Computed values

## CsN2F (C2/m)
r2SCAN+rVV10 results
mean Bader basin volume V_Bader of Cs: 36.2 Å³
mean Bader basin volume V_Bader of N: 18.7 Å³
mean Bader basin volume V_Bader of F: 19.0 Å³

## Ba7Pd(BO3)6 (R-3), at 600 kelvin
r²SCAN results
phononic part of the thermal conductivity for heat flow along the crystallographic a axis: 0.87 W/(m·K)
κ_L,b: 0.87 W/(m·K)
c-axis phonon thermal conductivity k_ph: 0.97 W/(m·K)

## CuAsTe3 (Cmc21)
r2SCAN+rVV10 shifted to the HSE06 gap results
calculated absorption onset energy minus bandgap: 0.30 eV
lowest photon energy with direct absorption coefficient α_dir ≥ 10 μm⁻¹: 0.84 eV
direct absorption coefficient at 589 nm: 69 per μm
ideal solar conversion efficiency of a 0.5 micron thick PV cell without phonon-assisted absorption: 3.0 %

## Sn2Se5 (C2/m)
r²SCAN results
remark: without LO-TO splitting
maximum zone-center phonon frequency (no LO-TO splitting): 224 cm^-1

## CsPb2F5 (I4/mmm)
r2SCAN+rVV10 results
ΔE_f: -2.67 eV per atom

## MoPt (Pmma)
vdW-DF2 results
a-axis length: 4.616 Å
b: 2.830 Å
unit-cell edge length c: 5.107 Å
observed: a = 4.475, b = 2.729, c = 4.914 Å (on the paper's own axes)

## Y2Zr5Ir3 (Cmc21)
r²SCAN results
shortest Zr–Ir distance: 2.65 Å
shortest Y–Ir distance: 2.82 Å
shortest Y–Zr distance: 3.15 Å

## NbP2S6 (P1)
r2SCAN+rVV10 results
C24: 0.3 GPa
C25: -2.3 GPa
C26: -0.6 GPa
C34: 0.3 GPa
C35: 0.2 GPa
C36: -0.3 GPa

## CsLiPbCl6 (P312)
r2SCAN+rVV10 results
Cs-site V_zz: -7.22 ×10²¹ V/m²
electric field gradient asymmetry η at the cesium nucleus: 0.00
Cs NQCC (absolute value): 0.599 MHz
position of the highest-frequency peak in the cesium NQR spectrum: 0.128 MHz
Li-site V_zz: 0.00 ×10²¹ V/m²
Pb-site V_zz: -0.49 ×10²¹ V/m²

## CsK2MoS4 (Fmm2)
r2SCAN+rVV10 results
maximum integrated spin magnetization within an atomic sphere: 0.54 μ_B

## C8H10N4O4 (P-1)
r2SCAN+rVV10 results
DOS effective mass m_d* of the conduction band: 7.1 m0
conduction band effective density of states N_c at 300 K: 4.7e+20 per cm³
energy separation to the next conduction band: 0.14 eV
effective hole mass: 12 m0
hole density-of-states effective mass: 16 m0
N_V (300 K): 1.5e+21 per cm³

## sodium octafluorotantalate (Na3TaF8) (C2/c), electrons in the conduction band
r2SCAN+SOC results
remark: The electrons are so heavy that they may hop rather than move in bands, which the calculation assumes
Seebeck coefficient at 600 K and a carrier concentration of 1e+18 cm⁻³: -798 uV/K
Seebeck coefficient at 600 K and a carrier concentration of 1e+19 cm⁻³: -600 uV/K
Seebeck coefficient at 600 K and a carrier concentration of 1e+20 cm⁻³: -401 uV/K
Seebeck coefficient at 600 K and a carrier concentration of 1e+21 cm⁻³: -200 uV/K

## orthorhombic NiGe(101)/tetragonal TeO2(110) interface
r2SCAN+rVV10 results
remark: this method failed a lab check: work of separation
ideal work of separation (W_sep): 1.30 J m-2

## NaLi3B2F10 (C2/m), +0.5% equibiaxial strain in (001)
G0W0+BSE results
exciton binding energy (lowest direct state): 2.243 eV
first bright exciton energy E_X: 10.38 eV
589 nm refractive index with excitonic contributions included: 1.317

## Cs2Rb2CdP2 (R-3m)
r2SCAN+SOC results
hole-band spin splitting: 0.00 meV
valence-band spin-splitting constant: 0.00 eV Å
spin splitting of the conduction band: 0.00 meV
spin-splitting coefficient α for conduction electrons: 0.00 eV Å

## Ca2ZrO4 (Pbam), at 300 K
r²SCAN results
v_median of heat carriers along the axis of largest κ: 3.4 km/s
median heat-carrier lifetime in the most thermally conductive direction: 3.9 ps

## Rb4HfO4 (P-1)
r²SCAN results
ΔE_hull: 0.0 meV atom⁻¹
atomisation energy per atom: 4.53 eV per atom
D_calc: 4.73 g/cm³
formation energy with SOC: -2.225 eV per atom

## AgCoF4 (Cmmm)
r2SCAN+U results
hole eff. mass (b direction): 1.8 m0
hole effective mass along c: 6.5 m0
hole mass along the a-axis: 7.4 m0

## Sr2Ni4AlGe3 (P-4m2)
r²SCAN results
σ_abs/V for a small spherical nanoparticle in water at λ = 400–700 nm: 29 μm²/μm³
σ_abs/V for a small spherical nanoparticle in water at λ = 700–1350 nm: 6.3 μm²/μm³

## ordered MoTe0.5S1.5 (P3m1)
r2SCAN+rVV10 shifted to the HSE06 gap results
calculated absorption onset energy minus bandgap: 1.14 eV
lowest photon energy with direct absorption coefficient α_dir ≥ 10 μm⁻¹: 1.83 eV
direct absorption coefficient at 589 nm: 17 per μm
ideal solar conversion efficiency of a 0.5 micron thick PV cell without phonon-assisted absorption: 6.4 %

## Ba2Al7Ge (P-4m2)
r²SCAN results
lightness in the CIE L*a*b* color space: 82
a*: 0.00
b*: -2
chroma in the CIE L*a*b* colour space: 2

## Ta4NiP (P4/mcc)
r²SCAN results
C11: 401 GPa
C12: 168 GPa
C13: 139 GPa
C33: 420 GPa
C44: 120 GPa
C66: 124 GPa

## RuAl7 (Cmmm)
PET-MAD-S 1.6 (machine-learned potential) results
lowest ω_opt(Γ) (< 0 if imaginary): 114.5 cm^-1

## K2CdZrSe4 (P2/m)
r2SCAN+rVV10 results
potassium 3p occupation number per atom: 6.0
K 3p-band center vs. VBM (occupied states): -13.86 eV
cadmium 4d occupation number per atom: 10
Cd 4d-band center vs. VBM (occupied states): -8.07 eV
zirconium 4d occupation number per atom: 2.5
selenium 4p occupation number per atom: 5.0

## Ag2Ga2S3Te (P3m1), P = 1 GPa
HISS+SOC results
calculated band gap: 0.00 eV

## BaCaAuTe3 (Cmcm)
r2SCAN+rVV10 results
interband part of Im ε(ω) at a photon energy of 3 eV: 3.3
interband part of Im ε(ω) at a photon energy of 5 eV: 8.7

## Ta2Co2SiGe (Pm)
MS1 results
mean density of states in a window of roughly ±0.2 eV centred on E_F: 0.690 states/eV per atom

## V15WFe4 (P4/mmm)
r²SCAN results
W-site V_zz: 14.9 ×10²¹ V/m²
electric field gradient asymmetry η at the tungsten nucleus: 0.00

## C7H8MnO7 (P3221)
r2SCAN+rVV10 results
Curie–Weiss θ: -96 K

## Li3LuAs2 (P-3m1)
r2SCAN shifted to the HSE06 gap results
long-wavelength refractive index: 3.20
optical permittivity ε_opt: 10.2
refractive index n (λ = 589 nm): 4.17
Δn(λ → ∞): 0.021
double refraction for 589 nm light: 0.237
lowest photon energy with direct absorption coefficient α_dir ≥ 1 μm⁻¹: 1.96 eV

## Fr2In2As2O (C2/m)
r2SCAN+rVV10 shifted to the HSE06 gap results
calculated absorption onset energy minus bandgap: 0.05 eV
lowest photon energy with direct absorption coefficient α_dir ≥ 10 μm⁻¹: 2.63 eV
direct absorption coefficient at 589 nm: 4.8 per μm
ideal solar conversion efficiency of a 0.5 micron thick PV cell without phonon-assisted absorption: 29.7 %

## Sc2Ag3Ge3 (Pmmn)
r²SCAN results
atomic volume: 18.3 Å^3/atom